serrabrancaite (MnPO4·H2O) by r2SCAN meta-GGA => shear modulus 41 GPa, Young's modulus 103 GPa
hexagonal CdTe, at 1.5 GPa by r2SCAN meta-GGA => lattice constant a 4.578 Å, lattice constant c 7.517 Å, density 5.843 g/cm³, mean distance to the nearest neighbour 2.808 Å, shortest distance from Te to its first shell of neighbours 2.808 Å, longest distance from Te to its first shell of neighbours 2.811 Å [expt.: CdTe (wurtzite, P63mc) at ambient pressure: a = 4.57, c = 7.47 Å (298 K), density 5.9 g/cm³ (300 K)]
AgCNi3 [Pm-3m], on the lattice of MgCNi3 by DFT (PBEsol) => density of states within about 0.2 eV of the Fermi level 0.911 states/eV per atom, spin polarisation near the Fermi level 9.98 %, largest spin moment on one atom 0.151 μB
In2SbAs [P-4m2] by DFT (PBEsol) => volume 31.4 Å³ per atom
LiOH [P4/nmm] by rev-vdW-DF2 => exfoliation energy 15.1 meV/Å²
In2S3 [R-3c] by revPBE+D3 => volume 22.4 Å³ per atom [expt.: volume 21.83 Å³/atom (diffraction)]
K2VBr2F4 [I4/mmm] by r2SCAN meta-GGA => volume 22.3 Å³ per atom
LuTi2B2O [Cmmm] by DFT (PBE) => shear modulus 155.1 GPa, Young's modulus 365 GPa
hcp Ag [P6_3/mmc], +1% biaxial strain in the (0001) plane by DFT (PBEsol) => lowest optical phonon at the zone centre (negative if imaginary) 75.62 cm⁻¹, resistivity from phonons at 300 K (in the basal plane) 2.214 μΩ cm, resistivity from phonons at 300 K (along c) 1.999 μΩ cm, electron-phonon coupling constant λ 0.173, electrons' mean free path at 300 K 41.19 nm [expt.: unstrained Ag (Fm-3m): resistivity 1.6 μΩ cm (bulk), electron–phonon coupling constant 0.13 (recommended thermodynamic lambda); unstrained Ag (fcc, Fm-3m): resistivity 1.63 μΩ cm]
Cd2Lu7Na7O16 [P222] by DD-RSH-CAM with spin-orbit coupling => calculated band gap 5.79 eV
Ni3Al5 [C2/m], Cd substituting for Al (next to 7 Al and 5 Ni), 1 in 20 by DFT (PBEsol) => lattice constant a 9.350 Å, lattice constant b 5.449 Å, lattice constant c 4.418 Å, mean distance from the doped site to its 12 nearest neighbours 2.714 Å, change in volume per atom 1.344 %
TaTiW2 [P4mm] by DFT (PBEsol) => bulk modulus 220 GPa
CsCl-type InSb by r2SCAN meta-GGA => density of states within about 0.2 eV of the Fermi level 0.547 states/eV per atom, mean Fermi velocity 11.73 10⁵ m/s, Drude plasma energy (mean over directions) 9.884 eV, resistivity times mean free path, ρλ (mean over directions) 6.885 10⁻¹⁶ Ω m²
B1 FNa by DFT (PBE) => volume 12.9 Å³ per atom [expt.: volume 12.49 Å³/atom (341 K, diffraction)]
IrLu2Pt [P4/mmm] by r2SCAN meta-GGA => lowest plasma frequency of any direction 5.07 eV, highest plasma frequency of any direction 7.13 eV, root-mean-square Fermi velocity 8.18 10⁵ m/s, resistivity times mean free path 10.6 10⁻¹⁶ Ω m², resistivity times mean free path, along the best axis 9.0 10⁻¹⁶ Ω m², resistivity times mean free path, along the worst axis 15.7 10⁻¹⁶ Ω m²
ordered PtS0.5Se1.5 [Pm], In_{Pt} (next to 2 S and 4 Se), 25% In by PBE+D3(BJ) => lattice constant a 4.890 Å, lattice constant b 3.786 Å, lattice constant c 6.533 Å, mean distance from the doped site to its 6 nearest neighbours 2.683 Å, change in volume per atom 5.041 %
SeTeV [P-3m1], sheet, 3 layers by PBE+D3(BJ) => cleavage energy 0.61 J/m²
CsInMo2O8 [P-3] by r2SCAN meta-GGA => density 4.00 g/cm³, energy above competing phases -32 meV/atom, cohesive energy 5.24 eV/atom
Al2Ti [Fm-3m] by DFT (PBE) => volume 19.9 Å³ per atom [expt.: Al2Ti (Cmmm): volume 16.09 Å³/atom (diffraction)]
AuIn2 [R-3m] by r2SCAN meta-GGA => volume 24.7 Å³ per atom [expt.: AuIn2 (Fm-3m): volume 22.91 Å³/atom (diffraction)]
Cu2Mg Laves phase, at 5 GPa by SevenNet-l3i5 (machine-learned potential) => volume 13.8 Å³ per atom [expt.: Cu2Mg (Fd-3m) at ambient pressure: volume 14.42 Å³/atom (diffraction)]
CaN4Pa2 [Cmcm] by r2SCAN meta-GGA => calculated band gap 1.20 eV
VO [Pm-3m], on the lattice of NbO by DFT-LDA => net magnetic moment 0.00 μB per atom
K3TeO4F [P-43m] by r2SCAN meta-GGA => volume 20.2 Å³ per atom
N3Na [R-3m] by DFT (PBEsol) => lowest optical phonon at the zone centre (negative if imaginary) 126.8 cm⁻¹, mean electronic relative permittivity 2.346, long-wavelength refractive index (mean over directions) 1.532, birefringence (extraordinary less ordinary index) 0.430 [expt.: electronic permittivity 2.2, refractive index 1.38 (in the basal plane), size of the birefringence 0.36 (at 589 nm)]
CuHfSn [P6_3mc] by DFT (PBE) => net magnetic moment 0.00 μB per atom
N4NaScZn4 [P2/m] by DFT (PBEsol) => hole mass (harmonic mean over directions) 0.328 m_e, shear modulus (Hill average) 81.53 GPa, Young's modulus (Hill average) 202.6 GPa, Poisson's ratio (Hill average) 0.242, longitudinal speed of sound in a polycrystal 6.488 km/s
orthorhombic CaO3Zr by r2SCAN meta-GGA => mean electron effective mass 1.00 electron masses
Rh [Fm-3m] by PET-OMAD-S (machine-learned potential) => bulk modulus 275 GPa [expt.: bulk modulus 269 GPa]
Si-terminated 3C-SiC(111) surface fully covered with F, H and NH2 in a 1:1:1 ratio (ε = −3%) by DFT (PBEsol) => grafting energy -0.514 eV per site
TiZn3Zr2 [R-3m] by r2SCAN meta-GGA => net magnetic moment 0.36 μB per atom
AuCuSn2 [P-6m2], (11-20) surface, 6.3 Å film by DFT (PBEsol) => surface energy 0.90 J/m²